DFT results

Q: What does DFT (r2SCAN) give for Zn4AsNCl2 (space group I-4)?
A: The formation energy per atom is -0.60 eV atom⁻¹.

Task: estimate the rVV10 result for W2S3Se (space group R3m) (R3m order with 5% unlike pairs).
Answer: formation energy per atom -0.78 eV atom⁻¹

Task: estimate the r2SCAN+rVV10 result for Tl2GeBrCl3 (space group I4mm).
Answer: formation energy per atom -1.00 eV atom⁻¹

Q: What does DFT (r2SCAN) give for LaY4Mg5 (space group P4/mmm)?
A: The formation energy per atom is -0.11 eV atom⁻¹.

Q: What does DFT (r2SCAN) give for Ca2MgAu2In3 (space group Cm)?
A: The formation energy per atom is -0.64 eV atom⁻¹.

Q: What does DFT (r2SCAN) give for VRe (space group Pm-3m)?
A: The formation energy per atom is -0.44 eV atom⁻¹.

Task: estimate the r2SCAN+SOC result for PdRhSe3 (space group R-3) (remark: doubtful: it includes the strain energy of another functional's geometry).
Answer: formation energy per atom -0.38 eV atom⁻¹

When PdGa (P213) is measured, the formation enthalpy is -143 kJ/mol, or -0.742 eV per atom (by high-temperature direct synthesis calorimetry).
Task: estimate the r2SCANh result for FeSi-type PdGa.
Answer: formation energy per atom -0.72 eV atom⁻¹

Q: What does revTPSS give for Tl2Hg3Te4 (space group C2/c)?
A: The formation energy per atom is -0.18 eV atom⁻¹.

Q: What does r2SCAN+D3(BJ) give for ordered VCl1.5Br1.5 (space group P-62m)?
A: The formation energy per atom is -1.46 eV atom⁻¹.

Q: What does r2SCAN+rVV10 give for SrB2O3(OH)2 (space group P2_1/c)?
A: The formation energy per atom is -2.39 eV atom⁻¹.

Q: What does r2SCAN+rVV10 give for TiTaSe4 (space group C2/m)?
A: The formation energy per atom is -1.12 eV atom⁻¹.

Task: estimate the DFT (r2SCAN) result for VRh4 (space group I4/m).
Answer: formation energy per atom -0.27 eV atom⁻¹

Q: What does vdW-DF3-opt2 give for FeMo7S16 (space group P-6m2)?
A: The formation energy per atom is -0.85 eV atom⁻¹.

Q: What does r2SCAN+rVV10 give for Ag2ZnSb (space group P-3m1)?
A: The formation energy per atom is 0.07 eV atom⁻¹.

Task: estimate the r2SCAN+rVV10 result for Rb2TlPuCl6 (space group P2_1/c).
Answer: formation energy per atom -2.17 eV atom⁻¹